Simulation summary

According to PET-MAD-S 1.6+D3(BJ) (machine-learned potential), Cs2SnF4I2 in I4/mmm has a formation enthalpy of -2.40 eV per atom. According to r²SCAN, Sr2Cu3Ga in Fmmm has a formation enthalpy of -0.14 eV per atom. At the vdW-DF-cx level, 2H beta-GaSe shows a formation enthalpy of -0.55 eV per atom. Experiment gives GaSe (phase not stated) a formation enthalpy of -161.2 kJ/mol. According to PET-OMAD-S (machine-learned potential), ZrVPd2Si4 in Pmmm has a formation enthalpy of -0.58 eV per atom. According to r²SCAN, Y6Ru2Ag in Immm has a formation enthalpy of -0.28 eV per atom. According to r²SCAN, Nb4MoRh5 in Pmmm has a formation enthalpy of -0.40 eV per atom. At the PBE0 level, AuBe5-type ZrNi5 shows a formation enthalpy of -0.32 eV per atom. In the lab, ZrNi5 (F-43m) shows a formation enthalpy of -210 kJ/mol. At the r2SCAN+rVV10 level, InTe in Fm-3m (no spin) shows a formation enthalpy of -0.39 eV per atom. When InTe (I4/mcm) is measured, the formation enthalpy is -17.2 kcal/mol (298 K). At the r²SCAN level, Ga3NPSb in P3m1 shows a formation enthalpy of -0.06 eV per atom. According to revPBE, CoP3 in Im-3 has a formation enthalpy of -0.48 eV per atom. When it is measured, the formation enthalpy is -204.7 kJ/mol (298 K, relative to white phosphorus). At the r²SCAN level, K2HfTiO5 in Cmc21 shows a formation enthalpy of -2.98 eV per atom. According to HSEsol, Cu2MgSiS4 in Pmn21 has a formation enthalpy of -0.88 eV per atom. According to r²SCAN, Ba2SnOS3 in Immm has a formation enthalpy of -1.86 eV per atom. At the r2SCAN+rVV10 level, CdC6O4N10H8 in C2/c shows a formation enthalpy of -0.29 eV per atom. At the mBEEF level, Ti3MoGe2 in P4/mmm shows a formation enthalpy of -0.44 eV per atom. At the r²SCAN level, BaMg2AgAu in I4mm shows a formation enthalpy of -0.43 eV per atom.